DFT results

formula & space group & system & expt. & theory & remark & result \\
\hline
rhombohedral TlFe(SO$_4$)$_2$ & R$\bar{3}$ & - & - & r2SCAN+U & - & S 3p orbital occupancy per atom 1.2; sulfur 3p band centre (filled states only, valence band top at zero) -6.32 eV; O 2p orbital occupancy per atom 4.9; oxygen 2p band centre (filled states only, valence band top at zero) -3.10 eV \\
Ba2NiSbO6 & Fm-3m & - & - & PET-OMat-S (machine-learned potential) & - & lowest zone-centre optic mode frequency (negative when imaginary) 115.3 cm-1 \\
monoclinic AgCrTiS$_4$ & P2 & - & - & r2SCAN & - & energy above the convex hull 17 meV per atom; E$_{coh}$ per atom 4.32 eV atom⁻¹; D$_{calc}$ 4.16 g/cc \\
orthorhombic Ba$_2$HfSeS$_3$ & Immm & - & - & r2SCAN+rVV10 & - & VB1–VB2 splitting 0.00 eV \\
La2CdSi & Fm-3m & - & - & PBEsol & without LO-TO splitting & highest phonon wavenumber at q = 0 (without LO–TO splitting) 187 cm-1 \\
rhombohedral ordered In$_{0.5}$Ga$_{0.5}$As$_{0.5}$P$_{0.5}$ & R3m & - & - & r2SCAN+rVV10 and r2SCAN & - & Fröhlich α (electrons) 0.085; electron-polaron binding energy E$_b$ 3.1 meV; polaron effective mass m*$_p$ (electron) 0.064 mₑ; α$_h$ 0.195; polaron binding energy E$_p$ (holes) 7.1 meV; m* (hole polaron) 0.36 mₑ \\
Cs2Tl3NpO6 & C2/m & - & - & HSE06 & - & calculated minimum direct band gap 2.42 eV; bandgap calculated with spin–orbit coupling (SOC) 2.18 eV; calculated minimum direct band gap with spin-orbit coupling 2.18 eV \\
monoclinic Ac(OH)$_2$Cl & P2$_1$/m & - & - & r2SCAN & - & mean Bader basin volume V$_{Bader}$ of Ac 21.4 Å3; mean Bader basin volume V$_{Bader}$ of O 14.9 Å3; mean Bader basin volume V$_{Bader}$ of H 2.9 Å3; mean Bader basin volume V$_{Bader}$ of Cl 30.7 Å3 \\
rhombohedral PuZnPO & R$\bar{3}$m & - & - & r2SCAN & - & effective hole mass parallel to the ab plane 3.5 mₑ; c-axis hole mass m$_h$,c 0.83 mₑ \\
cubic NaCl (100)/monoclinic ZrS$_3$ (001) heterointerface & - & - & - & r2SCAN+rVV10 with HSE06 band edges & - & VBO (NaCl relative to ZrS$_3$) -0.959 eV; CBO (NaCl relative to ZrS$_3$) 3.76 eV \\
orthorhombic Zn$_7$P$_{10}$ & Fdd2 & Zn monovacancy, 16b site (0.11, 0.29, 0.67), under growth conditions most favorable to the defect & - & r2SCAN with HSE06 band edges & further charges may be stable & ΔH$_f$ (E$_F$ = E$_{VBM}$ + E$_g$/2) 1.45 eV \\
Ca2Co2B2P4O16(OH)2·4H2O & P-1 & - & - & r2SCAN+U and HSE06 & has imaginary modes & high-frequency relative permittivity 2.55; refractive index 1.60; birefringence 0.029; normal-incidence reflectivity from ε$_∞$ 0.053; electronic polarisability 33.4 Å³ per formula unit; frequency of the highest polar LO mode 3728 cm-1 \\
wolframite-type NiMoO$_4$ & - & under biaxial strain of +2% in the (010) plane, other dimensions fixed & - & PBEsol & not the ground state & lowest zone-centre optic mode frequency (negative when imaginary) 97.90 cm-1 \\
tetragonal Al$_2$MoO$_6$ & P4$_2$/mnm & Mg at the Al position & - & r2SCAN with HSE06 band edges & further charges may be stable & FWHM at room temperature of the luminescence from electron capture by a centre of charge 0 0.62 eV \\
orthorhombic InVO$_4$ & - & - & volume = 13.53 Å³/atom (diffraction) & r2SCAN, at 300 K with vibrations & - & mean atomic volume at room temperature (r²SCAN, lattice vibrations included) 13.67 Å3/atom \\
orthorhombic Mg$_3$RhIn & Cmcm & - & - & r2SCAN & - & lightness (L*) 79; a* coordinate in CIELAB color space 5; CIELAB b* (+ yellow, − blue) 1; colour coordinate C* (CIELAB) 5 \\
Na3WF7 & Cm & - & - & r2SCAN+U shifted to the HSE06 gap & - & index of refraction at 589 nm along a principal axis tilted 13° from a 1.48; refractive index along the b axis at 589 nm 1.49; principal refractive index at 589 nm (axis inclined 47° to c) 1.49 \\
triclinic C$_{11}$H$_{12}$N$_4$O$_7$S & P1 & - & - & r2SCAN+SOC & - & SOC-induced valence-band spin splitting 0.00 meV; CB spin splitting 0.00 meV \\
rhombohedral ordered SrTe$_{0.5}$Se$_{0.5}$ & R$\bar{3}$m & calculated at 300 K & - & r2SCAN+rVV10 & - & median phonon MFP for thermal transport 28 nm; median group speed of heat-conducting phonon modes 1.9 km s⁻¹; τ$_{median}$ of heat-conducting phonons 13 ps \\
cubic BN & F$\bar{4}$3m & pair made of Be at the B position and Be at the B position & - & HSE06 & a level of Be_B–Be_B(0) may be missing & complex binding energy (positive means attraction) for (Be$_{\mathrm{B}}$-Be$_{\mathrm{B}}$)$^{0}$ formed from Be$_{\mathrm{B}}^{-1}$ + Be$_{\mathrm{B}}^{-1}$ + 2 h⁺ 0.81 eV \\
cubic Ge(SeO$_3$)$_2$ & Pa$\bar{3}$ & N at the O position, in the growth limit that most favours this defect & - & r2SCAN with HSE06 band edges & - & charge-state +2 formation energy (E$_F$ at the VB maximum) 1.73 eV; charge-state 0 formation energy (E$_F$ at the VB maximum) 4.24 eV; charge-state -1 formation energy (E$_F$ at the VB maximum) 6.83 eV \\
hexagonal Sc$_4$CuC$_2$S & P$\bar{6}$m2 & - & - & r2SCAN & - & ε″ (interband, 0.5 eV) 5.6; ε″ (interband, 0.75 eV) 11; ε″ (interband, 1 eV) 15; ε″ (interband, 1.25 eV) 5.1; ε″ (interband, 1.5 eV) 6.0; ε″ (interband, 2 eV) 14 \\
orthorhombic RhPd$_{14}$Ag & Amm2 & - & - & HSE06 & - & calculated band gap 0.00 eV \\
Nb3CP & Cmcm & - & - & r2SCAN & - & modulus of rigidity (G) 116 GPa; modulus of elasticity in tension 300 GPa; Poisson's ratio σ 0.29; D$_{calc}$ 7.58 g/cc; bulk modulus 233 GPa; Ranganathan–Ostoja-Starzewski anisotropy index 0.27 \\
tetragonal Y$_2$CrPt$_4$Ge$_3$ & P$\bar{4}$m2 & - & - & r2SCAN & - & density of electronic states at ε$_F$ 0.61 per eV per atom \\
orthorhombic Zr$_3$SiP & Cmcm & - & - & PET-MAD-S 1.6 (machine-learned potential) & doubtful: it relaxed to a cell whose proportions differ from the given one's by over 8% & bulk modulus B$_0$ 119 GPa \\
1T-HfS$_2$ & P$\bar{3}$m1 & Hf monovacancy, in the growth limit that most favours this defect & - & r2SCAN+rVV10 with HSE06 band edges & - & charge-state +2 formation energy (E$_F$ at the VB maximum) 2.49 eV; charge-state +1 formation energy (E$_F$ at the VB maximum) 3.17 eV; charge-state 0 formation energy (E$_F$ at the VB maximum) 3.36 eV; charge-state -1 formation energy (E$_F$ at the VB maximum) 4.49 eV; charge-state -2 formation energy (E$_F$ at the VB maximum) 5.22 eV; charge-state -3 formation energy (E$_F$ at the VB maximum) 6.61 eV \\
KAg2CuO2 & I4/mmm & - & - & PBEsol & - & lowest zone-centre optic mode frequency (negative when imaginary) 33.93 cm-1 \\
hexagonal La$_3$LuBeS$_7$ & P6$_3$ & - & - & r2SCAN & - & mean net atomic charge of La from Bader analysis 1.95 e; mean net atomic charge of Lu from Bader analysis 1.86 e; mean net atomic charge of Be from Bader analysis 1.68 e; mean net atomic charge of S from Bader analysis -1.34 e \\
Gd2S3-type Y$_2$O$_3$ & - & Mn at the Y position, on the 4c site with fractional coordinates (0.26, 0.25, 0.95) & - & r2SCAN with HSE06 band edges & further charges may be stable & free-to-bound emission linewidth at room temperature (hole capture in charge state -1) 0.64 eV \\
hexagonal LaCuAs & P6$_3$/mmc & - & - & r2SCAN+rVV10 & - & volume per atom 21.2 Å3/atom \\
K3Pb2NpSe6 & C2/m & 237Np Mössbauer spectrum & - & r2SCAN+rVV10 & - & Np isomer shift relative to NpAl$_2$ -5 mm/s \\